Simulation summary

1. LiZn2BS4 (space group Pmn21): a switching path (energies and Berry phases in r2SCAN) ideal switching field 47.8 MV/cm
2. RbMnWBr6 (space group P-6m2): r2SCAN+U+rVV10 density 4.32 g/cm³, formation energy with respect to competing phases 38 meV per atom
3. Hf2N2Se (space group P63/mmc): r2SCAN+rVV10 net magnetic moment μ 0.0 μB/atom
4. MgZn2Se3 (space group I-4m2): HSE06@PBE calculated Eg 2.7 eV
5. FeGe3O8 (space group P2/m): r2SCAN+U maximum atomic magnetic moment μ_max 3.34 μB, saturation magnetization 0.00 T, energy change from FM to the most stable non-FM ordering -100.3 meV per magnetic atom
6. alpha-calcium fluoride, (111) biaxial strain, ε = -1%: PET-OMat-S (machine-learned potential) atomic volume 14 Å³/atom; vs expt.: unstrained CaF2 (Fm-3m): volume = 13.59 Å³/atom (diffraction)
7. ruthenium aluminide (RuAl) (space group P63/mmc), lattice fixed to that of AgAl: rev-vdW-DF2 DOS within ~0.2 eV of EF 1.253 states/eV per atom, mean Fermi speed 3.044 10⁵ m/s
8. cubic titanium hydride, (001) biaxial strain, ε = +1%: DFT-r2SCAN density 3.916 g/cm³, average nearest-neighbor distance ⟨dNN⟩ 1.902 Å, shortest H–neighbor distance in the first coordination shell 1.902 Å, distance from H to its farthest first-shell neighbor 1.902 Å, strain perpendicular to the (001) plane -2.946 %; vs expt.: unstrained TiH2 (fcc, Fm-3m): density = 3.752 g/cm³